DFT results

compound  space group  functional  B_RPA [GPa]  experimental value
hexagonal Al4SiC4  -  the RPA on the bulk modulus (on r²SCAN's orbitals)  175  bulk modulus 182 GPa (powder, 295 K, energy-dispersive synchrotron X-ray diffraction to 6 GPa)
zinc-blende BeS  F-43m  the RPA on the bulk modulus (on r²SCAN's orbitals)  102  bulk modulus 105 GPa